According to r2SCAN with HSE06 band edges, substitutional zirconium on the bismuth site in Bi2O2(SO4) (C2/c) (in the growth regime where the defect forms most readily) (remark: further charges may be stable) has a defect formation energy at the valence band maximum (q = +1) of -1.55 eV and a defect formation energy at the valence band maximum (q = -1) of 5.38 eV.

According to mBJ, magnesium hafnate (MgHfO3) (R32) (remark: doubtful) has a hole effective mass m_h* harmonically averaged over directions of 7.888 m0.

At the PBEsol level, FeCoPtPd (Pmmm) (remark: without LO-TO splitting) shows a top zone-centre optical mode of 231 cm^-1.

At the HSE06 level, ScZrRhCu (F-43m) (at a pressure of 6 GPa) shows a lowest zone-center optical phonon frequency (negative if imaginary) of 91.00 cm^-1.

According to PBEsol, Sr2In2O5 (C2/m) has a V/N of 14.7 Å³/atom. Experimentally, Sr2In2O5 (Ima2) has a volume of 15.46 Å³/atom (diffraction).

At the r2SCAN+rVV10 shifted to the HSE06 gap level, Sr3CaPa2P6 (C2/m) shows a calculated absorption onset relative to the band gap of 0.23 eV, an E_onset (direct absorption, α = 10/μm) of 1.83 eV, a direct absorption coefficient at 589 nm of 27 per μm and an ideal solar conversion efficiency of a 0.5 micron thick PV cell without phonon-assisted absorption of 24.5 %.

According to BEEF-vdW, Mn4AuC2As (P-6m2) has a ΔE_f of -0.07 eV/atom.

At the r²SCAN level, Ba5RhAu2 (Pbam) shows a V/N of 37.3 Å³/atom.

According to r2SCAN with HSE06 band edges, substitutional iron on the magnesium site in MgZn2S3 (Imm2) has an emission bandwidth at 300 K for electron capture by a center of charge +1 of 0.32 eV.

At the r²SCAN level, Rh2VAl (P4/mmm) shows a principal EFG component V_zz at the Al site of -0.57 ×10²¹ V/m², an Al quadrupolar asymmetry parameter η_Q of 0.06, a size of the Al NMR quadrupolar coupling C_Q of 2.02 MHz and a highest NQR transition frequency for Al of 0.607 MHz.

At the r2SCAN+D3(BJ)-ATM level, hexagonal Al4SiC4 shows a lowest zone-center optical phonon frequency (negative if imaginary) of 84.84 cm^-1, a relative permittivity ε_r (electronic contribution, averaged over directions) of 7.102, a long-wavelength index of refraction (isotropic average) of 2.665 and a birefringence (n_e − n_o) of 0.176.

According to r²SCAN, La4Co3Ru (R-3m) has an elastic shear modulus of 13 GPa and a Young's modulus of 35 GPa.

At the r²SCAN level, Cu(BF4)F (C2/c) shows a max. phonon frequency of 1183 cm^-1, a highest longitudinal-optic mode frequency at the Brillouin zone centre of 1183 cm^-1, a mean phonon frequency of 406 cm^-1, a Debye temperature from the first moment of the phonon density of states of 779 K, a largest phonon DOS gap of 181 cm^-1 and a zero-point vibrational energy (ZPVE) of 75.5 meV/atom.

According to r²SCAN, Mg7Zr (P-6m2) has a N(E_F) of 0.57 per eV per atom.

According to r²SCAN, Cs4Mg3H10 (Cmce) (temperature: 300 K) has a phonon frequency at 50% of cumulative κ_lat (grain size 100 nm) of 36 cm^-1 and a phonon frequency at 90% of cumulative κ_lat (grain size 100 nm) of 74 cm^-1.

At the HSE06 level, YScO2(O2) (P21/m) shows a calculated smallest direct gap of 5.54 eV, a calculated electronic band gap E_g with SOC included of 5.37 eV, a mass density of 4.68 g/cc and a decomposition energy (negative if stable) of 99 meV/atom.

According to r²SCAN, MnNi2 (I41/amd) has an elastic shear modulus of 85 GPa and a Young's modulus of 220 GPa.

At the r2SCAN+rVV10 level, Rb3Ce2ThSe6 (C2/m) shows a principal EFG component V_zz at the Th site of 6.41 ×10²¹ V/m², a Th quadrupolar asymmetry parameter η_Q of 0.04, a size of the Th NMR quadrupolar coupling C_Q of 482 MHz and a highest NQR transition frequency for Th of 145 MHz.

At the r²SCAN level, Zr2CSe (R3m) shows an elastic shear modulus of 113 GPa, a Young's modulus of 273 GPa, a Poisson ratio of 0.21, a mass density of 6.89 g/cc, a bulk modulus B of 160 GPa and a universal anisotropy index (5G_V/G_R + K_V/K_R − 6) of 0.04.

According to r2SCAN+rVV10 with HSE06 band edges, P3221 SiO2(10-10) on P42/nmc ZrO2(100) has a band offset VBM(SiO2) − VBM(ZrO2) of 0.33 eV and a band offset CBM(SiO2) − CBM(ZrO2) of 2.50 eV.

At the r2SCAN+U level, MnBO3 (C2/c) (temperature: 300 K) shows a median MFP of heat-carrying phonons of 23 nm, a median v_g of heat-carrying phonons of 4.0 km/s and a thermal-conductivity-weighted median phonon lifetime of 5.5 ps.

According to r2SCAN with HSE06 band edges, Ca5Ge3 on Si(001) has a φ_Bn of 0.646 eV and a φ_Bp of 0.473 eV.

According to r2SCAN+rVV10 with HSE06 band edges, interstitial hydrogen in Cd2ZnTe2Se (Cmc21) has an E(+1/-1) - E_VBM of 1.03 eV and an E_CBM - E(+1/-1) of 0.72 eV.

According to r²SCAN, Au3SnBi (P21/c) has a closest Au–Sn contact distance of 2.73 Å, a first-neighbor distance r(Au–Au) of 2.83 Å and a closest Au–Bi contact distance of 2.94 Å.